First-principles data

Q: What does r²SCAN+rVV10 with HSE06 band edges give for Cmcm SnSe(010) on I4/mmm Ca4As2O(001)?
A: The valence band discontinuity ΔEv (positive if higher in the film) is 0.412 eV and the conduction band discontinuity ΔEc (positive if higher in the film) is -0.958 eV.

Task: estimate the MS1 result for TaSnSe4 (P2/m).
Answer: DOS within ~0.4 eV of EF 0.338 states/eV per atom

Q: What does r²SCAN+rVV10 give for monoclinic InVTe₂O₈ (P2₁/c)?
A: The zz component of the In electric-field-gradient tensor in its principal axis system is -3.59 ×10²¹ V/m², the ηQ(In) is 0.84, the abs(CQ) for In is 67.1 MHz, the In NQR frequency ν_NQR (highest line) is 10.5 MHz, the zz component of the V electric-field-gradient tensor in its principal axis system is 2.68 ×10²¹ V/m² and the ηQ(V) is 0.98.

Task: estimate the r2SCAN result for orthorhombic Ni₄CdP₃ (Imm2).
Answer: bare Drude plasma energy 3.74 eV, minimum principal-axis bare plasma energy ħω_p,min 3.24 eV, lowest plasmon energy 19.25 eV, plasmonic quality factor −ε1/ε2 at 633 nm 0.01, solar energy absorption of an opaque layer 42 % and luminous transmittance of a 10 nm thick film 23 %

Q: What does PET-OMat-S (machine-learned potential) give for tetragonal BaSe₂S (P4̄2₁m)?
A: The compression modulus is 30 GPa.

Task: estimate the r2SCAN result for monoclinic Ti₂Te₃ (C2/m).
Answer: Curie temperature (Tc) 370 K, mean-field critical temperature 592 K, paramagnetic Curie–Weiss temperature 581 K and magnon bandwidth W 585 meV

Q: What does r2SCAN give for calcium-ferrite-type CaGa₂O₄?
A: The zz component of the Ca electric-field-gradient tensor in its principal axis system is -1.62 ×10²¹ V/m², the ηQ(Ca) is 0.33, the abs(CQ) for Ca is 1.60 MHz and the Ca NQR frequency ν_NQR (highest line) is 0.340 MHz.

Task: estimate the r2SCAN result for monoclinic Mg₃Nb₂O₈ (C2/m).
Answer: compression modulus 118 GPa

Q: What does PBEsol give for MgCdHgS3 (P-4m2)?
A: The lowest q = 0 optical phonon frequency ν_opt (minus sign if imaginary) is 24.52 1/cm.

Task: estimate the HSE06 result for the Oᵢ defect in tetragonal ordered Hf₀.₇₅Ti₀.₂₅O₂ (I4̄2m).
Answer: transition level (0/2-) above Ev 2.52 eV and transition level (0/2-) below Ec 2.64 eV

Q: What does PBEsol give for GaAl2SbAs2 (Imm2)?
A: The V/N is 25 Å^3/atom.

Q: What does r²SCAN0 give for double perovskite Cs₂NaFeCl₆ (Fm3̄m)?
A: The V/N is 28 Å^3/atom.
Experimentally, Cs2NaFeCl6 (Fm-3m) has a volume of 27.64 Å³/atom (300 K, diffraction).

Task: estimate the r2SCAN result for monoclinic KCuTiSe₃ (P2₁/m).
Answer: zz component of the K electric-field-gradient tensor in its principal axis system -1.21 ×10²¹ V/m², ηQ(K) 0.18, abs(CQ) for K 1.77 MHz, K NQR frequency ν_NQR (highest line) 0.889 MHz, zz component of the Cu electric-field-gradient tensor in its principal axis system 1.45 ×10²¹ V/m² and ηQ(Cu) 0.24

Q: What does PBEsol give for InAl3N4 (P3m1) (at 4 GPa) (remark: without LO-TO splitting)?
A: The highest optical phonon frequency at Γ is 827 1/cm.

Q: What does r²SCAN+D4 give for trigonal CsLiCdO₂ (P3m1) (remark: doubtful: it includes the strain energy of another functional's geometry)?
A: The formation energy from the elements is -1.4 eV per atom.

Q: What does PBEsol give for rhombohedral Hf₂Zr₃Rh (R3̄m)?
A: The elastic stiffness c33 is 228.6 GPa, the elastic stiffness c44 is 51.75 GPa, the Drude ħω_p (rms average over x, y and z) is 3.546 eV, the free-carrier plasma energy in the ab plane is 3.237 eV, the free-carrier plasma energy in the c direction is 4.095 eV and the direction-averaged resistivity scaling figure of merit (ρ0λ) is 13.22 10⁻¹⁶ Ω m².

Task: estimate the r²SCAN+rVV10 result for monoclinic Lu₂NBr₃ (C2/m).
Answer: density-of-states mass md* for holes 8.0 m0, valence band effective density of states Nv at 300 K 5.7e+20 cm⁻³ and VB1–VB2 splitting 0.37 eV

Q: What does r²SCAN+rVV10 with HSE06 band edges give for the Se_{Mo} defect in hexagonal MoSeS (P6̄m2) (1a site at x = 0, y = 0, z = 0, growth conditions giving the lowest defect formation energy) (remark: further charges may be stable)?
A: The charge-state 0 formation energy (EF at the VB maximum) is 3.67 eV, the charge-state -1 formation energy (EF at the VB maximum) is 4.34 eV and the charge-state -2 formation energy (EF at the VB maximum) is 5.65 eV.

Task: estimate the r²SCAN+rVV10 result for amorphous In36Al26Ga24Sn14 oxide (remark: a learned potential made the glass).
Answer: mass density ρm 5.64 g/cm³

Q: What does r2SCAN give for Sc3Ir4Zn (P4/mmm)?
A: The minimum iridium–zinc bond distance d_min is 2.66 Å and the minimum scandium–iridium bond distance d_min is 2.74 Å.

Q: What does r2SCAN give for Y4Zn2GaAl (R-3m)?
A: The average Bader volume of Y is 17.6 Å3, the average Bader volume of Zn is 25.8 Å3, the average Bader volume of Ga is 30.9 Å3 and the average Bader volume of Al is 30.2 Å3.

Task: estimate the r2SCAN result for monoclinic Cs₂RbVO₄ (P2₁/m).
Answer: hole effective mass along the b axis 17 m0 and m* of holes at 12° from the normal to (001) 26 m0

Q: What does r²SCAN with HSE06's opening give for amorphous SiO2/largely crystalline HfO2 with an oxide layer of 75% Sr and 25% Nb (remark: a learned potential made the glass)?
A: The calculated VBM-to-CBM gap of the slab is 4.478 eV.

Q: What does r²SCAN+rVV10 give for rhombohedral MgInAs (R3̄m)?
A: The zz component of the Mg electric-field-gradient tensor in its principal axis system is 0.56 ×10²¹ V/m², the ηQ(Mg) is 0.00, the abs(CQ) for Mg is 2.67 MHz, the Mg NQR frequency ν_NQR (highest line) is 0.802 MHz, the zz component of the In electric-field-gradient tensor in its principal axis system is -3.09 ×10²¹ V/m² and the ηQ(In) is 0.00.